{"formula": "ZrW3N4", "sg": "Pm-3m", "xc": "PET-OMAD-S (machine-learned potential)", "volume [Å³ per atom]": 10.4}
{"formula": "Na", "sg": "Im-3m", "case": "+0.5% biaxial strain in the (110) plane", "xc": "EAM (force field)", "ΔE vs. the undeformed cell [meV atom⁻¹]": 0.087, "average of the two in-plane principal stresses (tension taken as positive) [GPa]": 0.070}
{"formula": "SrV2", "sg": "P4332", "xc": "PBE", "remark": "not the ground state", "N(E) within ~0.4 eV of E_F [states/eV per atom]": 1.544, "spin polarization near E_F [%]": 17.57, "maximum site-projected spin moment [μB]": 0.403}
{"formula": "MnCrF6", "sg": "P-1", "xc": "r2SCAN", "calculated density [g/cc]": 3.88, "cohesive energy [eV per atom]": 4.44}
{"formula": "Ir2FeAl", "sg": "P4/mmm", "xc": "r2SCAN", "volume [Å³ per atom]": 13.4}
{"formula": "Sm2LuV3O12", "sg": "I41/a", "xc": "r2SCAN", "remark": "4f moments left out", "net magnetization [μB per atom]": 0.00}
{"formula": "NaBiTi2O6 (BNT)", "sg": "R3", "xc": "HSE06", "calculated minimum direct band gap [eV]": 4.14, "experimental value": "NaBiTi2O6 (alloy, R3c): band gap = 3.26 eV (diffuse reflectance)"}
{"formula": "K2SnS3", "sg": "Cmc21", "xc": "r2SCAN+rVV10", "volume [Å³ per atom]": 28.8}
{"formula": "B4C", "sg": "Cm", "xc": "r2SCAN+rVV10", "calculated E_g [eV]": 3.19, "experimental value": "B4C (R-3m): band gap = 2.09 eV (boron carbide, exact stoichiometry not stated; later revised value)"}
{"formula": "Mg2AgZn3", "sg": "P63/mmc", "xc": "r2SCAN, from the optical spectrum", "plasma frequency of the conduction electrons [eV]": 6.50}
{"formula": "RbMgCl3", "sg": "P63/mmc", "xc": "r2SCAN+rVV10", "volume [Å³ per atom]": 25.7}
{"formula": "Sc3YN", "sg": "Pm-3m", "xc": "r2SCAN", "wavenumber of the lowest-lying optical phonon at the Brillouin zone centre (negative if imaginary) [cm^-1]": 161.1}
{"formula": "Cr2B3", "sg": "Cmcm", "xc": "PBE", "formation enthalpy [eV per atom]": -0.43}
{"formula": "rutile magnesium difluoride", "sg": "P42/mnm", "case": "P = 2 GPa", "xc": "PET-OMat-S (machine-learned potential)", "isotropic average of the lattice thermal conductivity tensor at 300 K [W m⁻¹ K⁻¹]": 19.50, "κ_ph(300 K) perpendicular to the c axis [W m⁻¹ K⁻¹]": 16.26, "c-axis κ_lat at 300 K [W m⁻¹ K⁻¹]": 26.00, "directionally averaged lattice thermal conductivity at 300 K without isotope scattering [W m⁻¹ K⁻¹]": 19.78, "experimental value": "MgF2 (P42/mnm) at ambient pressure: thermal conductivity = 0.151 W/(cm K) (293 K), thermal conductivity = 21 W/(m K) (single crystal, in the basal plane), thermal conductivity = 0.21 W/(cm K) (single crystal, along c, at 273 or 293 K)"}
{"formula": "Na3BiO4", "sg": "P2/c", "xc": "HSE06", "calculated E_g [eV]": 2.58, "experimental value": "band gap = 2.61 eV (monoclinic, powder)"}
{"formula": "Ce2ZrO6", "sg": "P-3m1", "xc": "PBEsol", "remark": "doubtful", "harmonic mean of the directional hole effective masses [m_0]": 2.171}
{"formula": "SrAl7P", "sg": "I4mm", "xc": "r2SCAN, for the best-conducting or the mean polarisation", "E_pl of the lowest plasmon mode (best-conducting or average polarization) [eV]": 14.93}
{"formula": "BiSbSTe2", "sg": "R3m", "case": "isolated sheet, number of layers: 3", "xc": "PET-MAD-S 1.6+D3(BJ) (machine-learned potential)", "energy of cleavage [J m⁻²]": 0.41}
{"formula": "rock-salt lead monoselenide", "sg": "Fm-3m", "xc": "PBEsol", "volume [Å³ per atom]": 28.4, "experimental value": "volume = 28.45 Å³/atom (120 K, diffraction)"}
{"formula": "half-Heusler LiInSi", "xc": "r2SCAN", "volume [Å³ per atom]": 20.2}
{"formula": "Li2PtAl", "sg": "F-43m", "xc": "PET-OMAD-S (machine-learned potential)", "volume [Å³ per atom]": 13.4, "experimental value": "volume = 13.47 Å³/atom (diffraction)"}
{"formula": "Hf2NiH2", "sg": "I4/mmm", "xc": "r2SCAN", "ω_max(Γ) without LO-TO splitting [cm^-1]": 1233, "lowest optic-mode frequency ω_opt,min [cm^-1]": 96, "in-phase vibration frequency of H and its periodic replicas [cm^-1]": 1180}
{"formula": "NbMo2Pt", "sg": "P42/mmc", "xc": "r2SCAN", "calculated E_g [eV]": 0.00}
{"formula": "antifluorite dilithium telluride", "xc": "LDA (VWN)", "m_e* [m_0]": 0.35}
{"formula": "ZrSb2 (zirconium diantimonide)", "sg": "P4/nmm", "case": "wavelength: 633, thickness: 10", "xc": "PBEsol", "smallest principal plasma frequency ħω_p [eV]": 2.25, "reflectance (633 nm) [%]": 60, "plasmonic quality factor −ε_1/ε_2 at 633 nm": 0.00, "CIELAB L*": 81, "colour coordinate a*": 0.00, "b* value": 4}
{"formula": "tetragonal zirconium(IV) oxide", "case": "+3% strain along the [110] axis, no transverse cell relaxation", "xc": "PBE", "ΔE vs. the undeformed cell [meV atom⁻¹]": 12.97, "uniaxial stress (tension positive) [GPa]": 12.17}
{"formula": "KFeMo2O8", "sg": "P-3m1", "xc": "r2SCAN", "calculated density [g/cc]": 3.49, "cohesive energy [eV per atom]": 5.37, "experimental value": "KFeMo2O8 (P-3c1): density = 3.48 g/cm³ (X-ray density)"}
{"formula": "MnRuAl", "sg": "Cmmm", "xc": "PBE", "largest atomic magnetic moment [μB]": 2.83, "volume magnetization μ_0M [T]": 0.03, "abs((N_↑ − N_↓)/(N_↑ + N_↓)) at E_F [%]": 69, "energy by which FM order is favored over the best competing order [meV per magnetic atom]": -198}
{"formula": "Na2FeON", "sg": "I212121", "xc": "r2SCAN", "largest atomic magnetic moment [μB]": 3.31, "volume magnetization μ_0M [T]": 0.00, "energy by which FM order is favored over the best competing order [meV per magnetic atom]": -562}
{"formula": "RbCrO2", "sg": "R-3m", "xc": "r2SCAN+U+rVV10", "smallest separation ΔE_min to the next band for near-edge hole states [eV]": 0.46, "effective hole mass m_h* along the direction of smallest mass [m_0]": 3.21, "largest principal effective mass of holes [m_0]": 10.27, "splitting between the top two valence bands at the VBM [eV]": 0.84}
{"formula": "B2 ScCu", "xc": "PBEsol", "formation enthalpy [eV per atom]": -0.27}
{"formula": "Mn2CoAuAl4", "sg": "Pmmm", "xc": "PBEsol", "net magnetization [μB per atom]": 0.52}